Calculated properties

Crystal & Space group & System & Method & Remark & Calculated band gap [eV] & experimental value \\
\hline
Al2 P1 Sb1 & #115 & under uniaxial strain of -1.2% in the [110] direction & DFT (PBEsol) & - & 0.5 & - \\
silicon carbide & #156 & - & GW (G₀W₀@PBE) & - & 1.3 & SiC (hexagonal, P63mc): band gap = 3.26 eV \\
Si1 Sn1 & #186 & ε$_{biax}$ = +2.25% in the (0001) plane & AM05 & - & 0.0 & - \\
romarchite (tin monoxide) & - & - & optB86b-vdW & - & 0.1 & band gap = 0.7 eV \\
Bi1 Cs1 Na2 & #225 & - & HSE06 hybrid DFT & - & 0.6 & - \\
Br3 Cu2 Rb1 & #63 & - & HSE06 hybrid DFT & - & 3.4 & - \\
Cd3 I5 Na1 Se1 & #8 & - & HSE06 hybrid DFT & - & 2.9 & - \\
Cd5 Pt1 Sr3 & #5 & - & r2SCAN meta-GGA & - & 0.0 & - \\
CsBrF2 & R-3m & - & r2SCAN+rVV10 & - & 3.5 & - \\
Ga2 In1 N3 & #156 & - & HSE06 hybrid DFT & - & 1.6 & - \\
O3-sodium cobalt oxide & #166 & ε$_{biax}$ = +1% in the (0001) plane & B3LYP & - & 4.1 & - \\
WC-type tantalum nitride & - & under an applied pressure of 6 GPa & DFT (PBEsol) & - & 0.0 & TaN (ε, hexagonal, P-62m) at ambient pressure: band gap = 0 eV (a metal, no gap) \\
Fe1 I4 Li1 & #112 & - & r2SCAN+rVV10 & - & 1.3 & - \\
tetragonal rutile tin dioxide & - & - & DFT (PBEsol) & doubtful & 1.0 & band gap = 3.6 eV (tetragonal) \\
Pd2 Tl1 & #194 & - & r2SCAN meta-GGA & - & 0.0 & - \\
Lu2 O5 Rb1 Sc1 & #160 & - & G0W0 with spin-orbit coupling & - & 4.9 & - \\
C2 La1 W1 & #63 & - & r2SCAN meta-GGA & - & 0.0 & - \\
CuAu-ordered GaAlAs2 & P-4m2 & - & r2SCAN meta-GGA & - & 1.5 & - \\
bct indium & - & under uniaxial strain of +3% in the [100] direction, other dimensions fixed & r2SCAN meta-GGA & - & 0.0 & unstrained In (I4/mmm): band gap = 0 eV (a metal, no gap) \\
hafnium titanate & #13 & - & r2SCANh & - & 4.6 & HfTiO4 (orthorhombic, Pbcn): optical gap = 3.42 eV (film, as deposited, indirect allowed transition, XPS Hf:Ti 0.48:0.52, optical absorption) \\
iron chromium sulfide & #166 & - & DFT (PBE) & - & 0.0 & - \\
Cl4 F1 Ga2 Sc1 & #123 & - & HSE06 hybrid DFT & - & 3.4 & - \\
alpha-titanium trichloride & - & - & rev-vdW-DF2 & - & 0.0 & - \\
Mo1 S1 Se1 & #187 & - & GW (G₀W₀@PBE) & doubtful & 1.0 & Mo1 S1 Se1 (P3m1): optical gap = 1.68 eV (film, 1 layer, photoluminescence) \\